Computed values

## CoMnV4O12 (P1)
r2SCAN+U results
theoretical smallest direct gap: 1.89 eV

## monoclinic Y$_5$Nb$_2$O$_{12}$ (C2/m)
HSE results
theoretical smallest direct gap: 1.73 eV

## RbUTeSe (R3m)
r2SCAN+rVV10 results
theoretical smallest direct gap: 0.21 eV
theoretical band gap with SOC: 0.00 eV

## orthorhombic Zn$_2$MnO$_3$ (Cmc2$_1$)
HSE06+D3 results
theoretical smallest direct gap: 1.99 eV
theoretical density: 5.35 g cm⁻³

## orthorhombic CuGaMoO$_5$ (Pca2$_1$)
r2SCAN+rVV10 results
theoretical smallest direct gap: 1.48 eV

## monoclinic Ba$_6$Ca$_7$H$_{26}$ (C2/m)
HSE results
theoretical smallest direct gap: 3.37 eV

## cubic ordered RbIn$_{0.5}$Ga$_{0.5}$Br$_3$ (Fm$\bar{3}$m)
HSE results
theoretical smallest direct gap: 2.03 eV
theoretical band gap with SOC: 1.22 eV

## orthorhombic Fe$_2$WO$_6$ (Pnnm)
HSE results
theoretical smallest direct gap: 3.18 eV
theoretical band gap with SOC: 3.16 eV

## NaTl3Be2Cl8 (P-3m1)
HSE results
theoretical smallest direct gap: 5.29 eV
theoretical band gap with SOC: 4.99 eV
theoretical E$_g$^dir (with SOC): 4.99 eV

## RbNa2InF6 (R3)
HSE results
theoretical smallest direct gap: 7.36 eV
theoretical band gap with SOC: 7.29 eV

## tetragonal CuHg$_2$GaSe$_4$ (I$\bar{4}$2m)
HSEsol results
theoretical smallest direct gap: 0.49 eV
theoretical density: 7.15 g cm⁻³
energy above the lowest-energy combination of other phases: 15 meV/atom

## monoclinic NaAl$_2$O$_2$(PO$_4$) (C2/c)
HSE results
theoretical smallest direct gap: 6.47 eV
theoretical band gap with SOC: 6.43 eV

## NaCaUBr6 (P-31c)
HSE results
theoretical smallest direct gap: 3.09 eV

## chalcopyrite CuInTe$_2$
HSE results
theoretical smallest direct gap: 1.03 eV
theoretical density: 5.89 g cm⁻³
energy above the lowest-energy combination of other phases: -65 meV/atom
measured: band gap = 1.06 eV, density = 6.02 g/cm³ (298 K)

## KCrP4O12 (C2/m)
r2SCAN+U results
theoretical smallest direct gap: 3.49 eV

## orthorhombic GaNb$_4$Te$_6$Se$_2$ (Imm2)
HSE results
theoretical smallest direct gap: 0.69 eV